Calculated properties

Calculations on AlH₃ (R3̄c) with DFT (r2SCAN) yield an rms atomic displacement of aluminum per Cartesian direction at 0 K of 0.052 Å and an rms atomic displacement of hydrogen per Cartesian direction at 0 K of 0.135 Å.

Calculations on Ti vacancy in Fe2TiSi (Fm-3m) (in the growth that favours it most) with r2SCAN with HSE06 band edges yield a formation energy with the Fermi level at midgap of 2.49 eV.

Calculations on holes in Sr₃Ga₂N₄ (C2/c) with r2SCAN+SOC yield a thermoelectric power (TEP) at 300 K with doping of 1e+18 per cubic centimetre of 535 μV K⁻¹, a thermoelectric power (TEP) at 300 K with doping of 1e+19 per cubic centimetre of 339 μV K⁻¹, a thermoelectric power (TEP) at 300 K with doping of 1e+20 per cubic centimetre of 163 μV K⁻¹ and a thermoelectric power (TEP) at 300 K with doping of 1e+21 per cubic centimetre of 47 μV K⁻¹.

Calculations on Zr substituting for Ti at the Ti₅Si₃(101̄1)/Si(001) interface (sheet concentration of 1.69×10¹⁴ atoms/cm²) with DFT (r2SCAN) (remark: the contact is strongly strained; an idealized interface; this method failed its lab check) yield an E_seg (relative to bulk Ti₅Si₃) of -0.31 eV.

Calculations on Cu₁₆Zn₇InSn₈NTe₇Se₂₄ (Cm) with HSEsol yield a calculated bandgap of 0.53 eV.

With HISS, we obtain for a (010)-oriented surface of In₃Ga₂P₄Sb (Cm) (film 4.1 angstroms in thickness) a calculated minimum vertical band gap of 2.583 eV.

With r2SCAN with HSE06 band edges, we obtain for C₄₉-TiSi₂ on a Si(100) substrate, with segregated Ga (remark: this method failed its lab check) an n-type Schottky barrier of 0.68 eV and a p-type Schottky barrier of 0.44 eV.

With DFT (r2SCAN), we obtain for LaRhCuSn2 (P4/nmm) an average QTAIM atomic volume of La of 23.0 Å³, an average QTAIM atomic volume of Rh of 21.3 Å³, an average QTAIM atomic volume of Cu of 17.3 Å³ and an average QTAIM atomic volume of Sn of 23.1 Å³.

Calculations on Cu3AsS4 (I-42m) with hybrid DFT (HSE06) yield a calculated bandgap of 0.73 eV. Experiment gives it a band gap of 1.2 eV.

With DFT (r2SCAN), we obtain for Hf4TeSe3 (C2) (-1.6% biaxial strain in the (010) plane) a length of lattice vector a of 5.021 Å, a cell parameter along the b axis of 12.69 Å, a unit-cell edge length c of 5.020 Å, a density ρ of 11.20 g/cc, a nearest-neighbor distance averaged over all atoms of 2.704 Å and a minimum distance from Se to its nearest neighbors of 2.678 Å.

Calculations on MgMnInO₄ (P4₁22) with r2SCAN+U shifted to the HSE06 gap yield a static refractive index n(0) of 1.93, an optical dielectric constant of 3.73, a refractive index n (λ = 589 nm) of 1.98, a double refraction at long wavelengths of 0.153, a Δn(589 nm) of 0.172 and a V-number of 24.

With DFT (r2SCAN), we obtain for Ni₂Rh₃Pt (C2/m) a distance between the nearest nickel and platinum atoms of 2.55 Å, a distance between the nearest nickel and rhodium atoms of 2.58 Å and a minimum Rh–Rh interatomic distance of 2.62 Å.

With r2SCAN+rVV10 shifted to the HSE06 gap, we obtain for Cs₆SrCl₈ (R3̄) a static refractive index n(0) of 1.61, an optical dielectric constant of 2.59, a refractive index n (λ = 589 nm) of 1.63, a double refraction at long wavelengths of 0.002, a Δn(589 nm) of 0.003 and a V-number of 48.

With DFT (r2SCAN), we obtain for ErMn₁₂ (I4̄m2) a total magnetic moment without the 4f contribution of 0.00 μB per formula unit.

With r2SCAN+D4, we obtain for NbS2 (R-3m) a density ρ of 4.31 g/cc, an energy relative to competing phases of 50 meV/atom and a density of states at the Fermi level of 0.63 per eV per atom. As measured, NbS2 (rhombohedral, R3m) has a density of 4.4 g/cm³ (298 K).

Calculations on the (Mg_Ti–Nb_Ti) defect complex in tetragonal SrTiO₃ with hybrid DFT (HSE06) (remark: sensitive to the host's soft mode; the perfect host can distort, which the reference lacks; the host may rearrange around Mg_Ti–Nb_Ti(+1)) yield a transition level ε(-1/+1) measured from the VBM of 0.66 eV.